rhombohedral SrZr$_4$(AsO$_4$)$_6$ (space group R$\bar{3}$, No. 148), substitutional silicon impurity at the arsenic site (Si$_\text{As}$)
functional: r2SCAN with HSE06 band edges
remark: further charges may be stable
transition level ε(0/-) measured from the VBM: 1.47 eV
transition level ε(0/-) measured down from the CBM: 4.94 eV

rhombohedral Sc$_2$AsSe (space group R3m, No. 160)
functional: r2SCAN
elastic stiffness C11: 153 GPa
elastic stiffness C12: 46.8 GPa
elastic stiffness C13: 50.4 GPa
elastic stiffness C33: 180 GPa
elastic stiffness C44: 54.3 GPa
elastic stiffness C14: -9.9 GPa

triclinic CrB$_6$H$_{16}$ (space group P$\bar{1}$, No. 2)
functional: r2SCAN+rVV10
T$_{ord}$ (mean field): 15 K
Weiss constant θ: 15 K
total magnon bandwidth W$_{mag}$: 3.8 meV

tetragonal V$_2$Pt$_9$Ga (space group P4/mmm, No. 123)
functional: r2SCAN
heat of formation: -0.52 eV/atom

tetragonal Ru$_2$NbIn (space group P4/mmm, No. 123)
functional: r2SCAN
plasma frequency ω$_p$: 2.16 eV
RMS Fermi velocity: 2.78 ×10⁵ m/s
ρ·λ: 36.4 ×10⁻¹⁶ Ω m²
plasma frequency along the direction where it is lowest: 1.32 eV
highest plasma frequency ω$_p$ in any direction: 2.48 eV
figure of merit ρλ along the optimal transport axis: 28.5 ×10⁻¹⁶ Ω m²

α-BeH2 (space group Ibam)
functional: SCAN
V/N: 7.7 Å^3/atom
experiment: volume 8.09 Å³/atom (diffraction)

tetragonal LuNi$_4$As$_2$ (space group P4$_2$/mnm, No. 136)
functional: r2SCAN
density of states at the Fermi level: 0.64 per eV per atom

monoclinic Ta$_5$Ru (space group C2/m, No. 12)
functional: r2SCAN
remark: metallic, and in good metals electrons carry most of the heat
bulk modulus divided by modulus of rigidity: 2.54
P-wave velocity V$_P$: 4.60 km s⁻¹
sound velocity v$_T$ (shear mode): 2.33 km s⁻¹
mean sound velocity v$_m$: 2.62 km s⁻¹
T$_D$: 302 K
minimum lattice thermal conductivity: 0.78 W m-1 K-1